{"formula": "tetragonal ordered In0.5Ga0.5N", "sg": "P-4m2", "case": "(100) biaxial strain, ε = +2%", "xc": "DFT-HSE06", "calculated minimum direct band gap [eV]": 1.117, "observed": "In0.5Ga0.5N (alloy, wurtzite, P63mc): band gap = 1.75 eV (film, 295 K, optical absorption)"}
{"formula": "cubic In3Te4", "sg": "P-43m", "xc": "r²SCAN+rVV10", "density of states at the Fermi energy [per eV per atom]": 0.50}
{"formula": "trigonal Pd3Rh2Fe4", "sg": "P-3m1", "xc": "DFT-r2SCAN", "C_abs/V of a small sphere in water (400–700 nm) [μm²/μm³]": 12, "C_abs/V of a small sphere in water (700–1350 nm) [μm²/μm³]": 4.7}
{"formula": "interface between Pt(111) and LiNbO3(11−20)", "xc": "r²SCAN+rVV10 with HSE06 band edges", "Schottky barrier height for electrons [eV]": 1.58}
{"formula": "YMgZr2N", "sg": "P4/mmm", "xc": "DFT-r2SCAN", "unscreened free-electron (Drude) plasma energy [eV]": 3.81, "lowest unscreened intraband plasma energy over electric-field directions [eV]": 3.74, "energy of the lowest-lying plasmon [eV]": 13.16, "percentage of solar radiation absorbed by an opaque slab [%]": 49, "VLT (10 nm film) [%]": 28, "bandwidth of hyperbolic dispersion [eV]": 0.00}
{"formula": "cubic Be3ZnTe4", "sg": "P-43m", "case": "Zn-on-Te antisite defect (ZnTe)", "xc": "DFT-HSE06", "transition level ε(-1/-2) measured from the VBM [eV]": 2.52, "transition level ε(-1/-2) measured down from the CBM [eV]": 0.19}
{"formula": "rhombohedral PtPd3Se8", "sg": "R-3m", "xc": "r²SCAN+rVV10", "imaginary part of the interband dielectric function at 0.5 eV": 5.7, "imaginary part of the interband dielectric function at 0.75 eV": 6.5, "imaginary part of the interband dielectric function at 1 eV": 14, "imaginary part of the interband dielectric function at 1.25 eV": 24, "imaginary part of the interband dielectric function at 1.5 eV": 24, "imaginary part of the interband dielectric function at 2 eV": 23}
{"formula": "orthorhombic Ag3Sm2CsTe5", "sg": "Cmcm", "xc": "r²SCAN+rVV10", "ω_max [1/cm]": 158, "maximum longitudinal phonon frequency at the Gamma point [1/cm]": 158, "mean vibrational frequency [1/cm]": 89, "Debye characteristic temperature from the first moment of the phonon spectrum [K]": 171, "largest frequency gap in the phonon band structure [1/cm]": 0, "ZPVE [meV per atom]": 16.6}
{"formula": "hexagonal In3Zn3Sc2", "sg": "P-6m2", "xc": "DFT-r2SCAN", "reflectance at a wavelength of 450 nm [%]": 52, "reflectance at a wavelength of 550 nm [%]": 59, "reflectance at a wavelength of 633 nm [%]": 63, "reflectance at a wavelength of 650 nm [%]": 63}
{"formula": "Hg2Zn3Se4Te", "sg": "R3m", "case": "+1% biaxial strain in the (0001) plane", "xc": "BEEF-vdW", "lowest Γ-point phonon frequency excluding acoustic modes (imaginary reported as negative) [1/cm]": 16.44}
{"formula": "Lu3(SeO3)4F", "sg": "P63", "xc": "DFT-r2SCAN", "298 K rms displacement ⟨u_c²⟩^(1/2) of lutetium atoms [Å]": 0.074, "298 K rms displacement ⟨u_⊥c²⟩^(1/2) of lutetium atoms [Å]": 0.092, "298 K rms displacement ⟨u_c²⟩^(1/2) of selenium atoms [Å]": 0.089, "298 K rms displacement ⟨u_⊥c²⟩^(1/2) of selenium atoms [Å]": 0.089, "298 K rms displacement ⟨u_c²⟩^(1/2) of oxygen atoms [Å]": 0.104, "298 K rms displacement ⟨u_⊥c²⟩^(1/2) of oxygen atoms [Å]": 0.118}
{"formula": "HfPt3/Ge(110)", "xc": "r²SCAN with HSE06 band edges", "remark": "this method failed its lab check", "Schottky barrier height for electrons [eV]": 0.41, "Schottky barrier height for holes [eV]": 0.24}